* KCN [Pmmn]: r²SCAN volume per atom 23 A^3/atom
* beta-BaZrF6: r²SCAN volume per atom 15 A^3/atom; vs experiment: volume 15.02 Å³/atom (293 K, diffraction)
* γ-MoC: LAK volume per atom 11 A^3/atom
* tetragonal Zr2CN [P4/mmm]: GGA-PBEsol volume per atom 12 A^3/atom